Mg6SeS5 (space group C2/m, monoclinic)
functional: DFT-r2SCAN
energy above hull: 9 meV/atom
cohesive energy: 3.93 eV/atom
density: 2.95 g/cm³

Zr4AsN3 (space group P63/mmc)
functional: DFT-r2SCAN
states at the Fermi level: 0.19 per eV per atom

Sc2V2O7 (space group C2/m), spins alternating (110) planes
functional: DFT-r2SCAN
volume: 12.7 Å³/atom

lanthanum gadolinium zirconium oxide (La3GdZr4O14) (space group R-3m, rhombohedral)
functional: DFT-r2SCAN
formation energy: -3.79 eV/atom

sodium yttrium indium oxide (Na3YIn2O6) (space group C2/m, monoclinic)
functional: r²SCAN shifted to the HSE06 gap
refractive index at long wavelengths: 1.84
electronic permittivity: 3.39
refractive index at 589 nm: 1.88
birefringence at long wavelengths: 0.073
birefringence at 589 nm: 0.080
Abbe number: 32

intermetallic ZrHfCu (space group P4/mmm, tetragonal)
functional: optB86b-vdW
remark: doubtful: it includes the strain energy of another functional's geometry
energy relative to the P4/nmm structure: -0.35 meV/atom

cubic diamond (carbon), Al on a lattice site complexed with Sn on a lattice site
functional: DFT-HSE06
transition level above valence band (+1/0): 3.30 eV
transition level below conduction band (+1/0): 2.00 eV
transition level above valence band (0/-1): 3.55 eV
transition level below conduction band (0/-1): 1.76 eV

V3OF7 (space group C2221)
functional: r²SCAN+U
formation energy: -3.02 eV/atom

intermetallic Ru3Ir (space group Pmmn, orthorhombic)
functional: DFT-r2SCAN
states at Fermi level with spin-orbit coupling: 0.78 per eV per atom
cohesive energy with spin-orbit coupling: 6.23 eV/atom

C18H14F4N2O2 (space group P-1, triclinic)
functional: r²SCAN+rVV10
bulk over shear modulus: 2.23
longitudinal sound speed: 4.15 km/s
transverse sound speed: 2.20 km/s
mean sound speed: 2.46 km/s
Debye temperature: 350 K
minimum lattice thermal conductivity: 1.1 W/(m K)

Ag6Si2O7 (silver disilicate) (space group P2_1, monoclinic)
functional: DFT-r2SCAN
electron effective mass: 0.59 m_e

potassium barium uranium telluride (K3Ba2UTe6) (space group C2/m, monoclinic)
functional: r²SCAN+rVV10
field gradient Vzz (Ba): 3.37 ×10²¹ V/m²
field gradient's asymmetry (Ba): 0.09
quadrupole coupling size (Ba): 19.2 MHz
highest NQR line (Ba): 9.63 MHz

intermetallic Zr2AgSn (space group P4/mmm, tetragonal)
functional: DFT-r2SCAN
absorption of a small sphere in water (400 to 700 nm): 18 μm²/μm³
absorption of a small sphere in water (700 to 1350 nm): 7.1 μm²/μm³

IrP2.25As0.75 (space group Im-3, cubic), substitutionally disordered alloy
functional: DFT-r2SCAN
formation energy: -0.66 eV/atom

chalcopyrite CuAlS2 (space group I-42d)
functional: DFT-r2SCAN
shear modulus: 38 GPa
Young's modulus: 100 GPa

Sn(PO4)Cl (space group C2/c, monoclinic)
functional: DFT-r2SCAN
bulk modulus: 79 GPa

erbium indium nitride (Er3InN) (space group Pm-3m, cubic)
functional: DFT-PBEsol
volume: 20.7 Å³/atom
experiment: volume = 21.25 Å³/atom (diffraction)

barium platinum selenide (Ba2PtSe) (space group P4/mmm, tetragonal)
functional: WC+SOC
remark: doubtful
electron effective mass: 0.28 m_e

intermetallic Rb4Mg2PbSn (space group Amm2, orthorhombic)
functional: DFT-r2SCAN
nearest neighbours (Mg–Sn): 2.79 Å
nearest neighbours (Mg–Pb): 2.83 Å
nearest neighbours (Rb–Rb): 3.91 Å
nearest neighbours (Rb–Sn): 3.95 Å

RhSe2 (rhodium diselenide) (space group Pnnm, orthorhombic)
functional: DFT-r2SCAN
interband ε2 (0.5 eV): 34
interband ε2 (0.75 eV): 28
interband ε2 (1 eV): 14
interband ε2 (1.25 eV): 6.9
interband ε2 (1.5 eV): 6.7
interband ε2 (2 eV): 12

Ca2La2MgTi3O12 (space group P1, triclinic)
functional: DFT-r2SCAN
remark: signs depend on the cell's orientation
second-harmonic coefficient (d33): -0.48 pm/V
second-harmonic coefficient (d16): -0.44 pm/V
second-harmonic coefficient (d14): 0.26 pm/V
second-harmonic coefficient (d12): 0.06 pm/V

intermetallic CrMn2Ni9 (space group P4/mmm, tetragonal)
functional: DFT-r2SCAN
quadrupole coupling size (Mn): 1.91 MHz
highest NQR line (Mn): 0.573 MHz

sodium thallium uranium selenide (NaTl2USe4) (space group P2/m, monoclinic)
functional: r²SCAN+rVV10
field gradient Vzz (Na): -0.26 ×10²¹ V/m²
field gradient's asymmetry (Na): 0.69
quadrupole coupling size (Na): 0.658 MHz
highest NQR line (Na): 0.354 MHz

strontium silver antimonide (SrAg6Sb2) (space group P4/mmm, tetragonal)
functional: DFT-r2SCAN
volume: 22.6 Å³/atom

Ag2CdSiSeS3 (space group Cm, monoclinic), (110) surface, half a plane of Se termination above Cd, from the bulk band edges
functional: DFT-HSE06
surface ionization energy: 5.90 eV

intermetallic Ca6PdZn5 (space group Cmmm, orthorhombic)
functional: DFT-r2SCAN
permittivity at 633 nm (ε1): -5.0
permittivity at 633 nm (ε2): 4.8

Cu2ZnSnS4 (space group I-4)
functional: r²SCAN + SOC
remark: The undoped crystal's own electrons and holes change the coefficient by 10 μV/K or more up to 10¹⁸ per cm³ at 600 K and up to 10¹⁹ at 900 K, and the second set's often at heavier doping and lower temperature too. Those values, of which some even have their sign reversed, hang on the gap, and on giving electrons and holes the same relaxation time. r2SCAN usually makes a gap too narrow. HSE06 gives these bands a gap of 1.32 eV
undoped Seebeck coefficient with scattering by density of states (300 K): -779 μV/K
undoped Seebeck coefficient with scattering by density of states (600 K): -373 μV/K
undoped Seebeck coefficient with scattering by density of states (900 K): -237 μV/K

intermetallic Hf5Co4Pd (space group P4/mmm, tetragonal)
functional: DFT-r2SCAN
sizes of spin moments (with spin-orbit coupling, Hf): 0.15 μB
sizes of spin moments (with spin-orbit coupling, Co): 1.48 μB

Ba4Si2Te5Se3 (space group P1, triclinic), (100) surface, Te (out of TeSe) termination above Ba2SiTe2, from the bulk band edges
functional: DFT-HSE06
surface electron affinity: 3.54 eV

In3AsTeSe2 (space group Cm, monoclinic)
functional: r²SCAN+rVV10
remark: without LO-TO splitting
highest zone-center phonon: 235 cm-1

Ca2NiAsN (space group P4/mmm, tetragonal)
functional: DFT-r2SCAN
permittivity at 633 nm (ε1): 2.2
permittivity at 633 nm (ε2): 2.8

SrCaAg2 (space group Pmma)
functional: DFT-r2SCAN
absorption of a small sphere in water (400 to 700 nm): 43 μm²/μm³
absorption of a small sphere in water (700 to 1350 nm): 6.8 μm²/μm³